DFT results

[r2SCAN+U] ZnNi2GeO5 (C2): V/N = 10.1 Å3/atom
[r2SCAN] Mg₈Ag (I4/mmm, No. 139): V/N = 21.4 Å3/atom
[HSE06] cubic CaSiO₃ perovskite: V/N = 9.1 Å3/atom; vs measured: CaSiO3 (P-1): volume = 13.23 Å³/atom (diffraction)
[r2SCAN] Li₄YNp₃S₈ (R3̄m, No. 166): V/N = 21.4 Å3/atom
[r2SCAN] hexagonal Dy(OH)3 (P63/m): V/N = 8.5 Å3/atom; vs measured: volume = 8.74 Å³/atom (diffraction)
[r2SCAN] ordered BaMgSe₀.₅S₁.₅ (Pmm2, No. 25), +1% [001] uniaxial strain: V/N = 26.4 Å3/atom
[PET-OMat-S (machine-learned potential)] AgCuV2O4 (P-6m2) (remark: doubtful: it relaxed to a cell whose proportions differ from the given one's by over 8%): V/N = 12.4 Å3/atom
[r2SCAN+rVV10] ZrAs₂ (Pnma, No. 62): V/N = 19.0 Å3/atom; vs measured: volume = 18.87 Å³/atom (diffraction)
[r2SCAN+rVV10] RuBr₃ (P6₃/mcm, No. 193): V/N = 26.0 Å3/atom; vs measured: volume = 26.69 Å³/atom (293 K, diffraction)
[r2SCAN+U+rVV10] Fe₂AlCl₈ (C2/m, No. 12): V/N = 24.9 Å3/atom
[r2SCAN] TiV₄Ru₅ (P4/mmm, No. 123): V/N = 13.6 Å3/atom
[r2SCAN+U] Sr₂AlVO₅ (Ima2, No. 46): V/N = 13.1 Å3/atom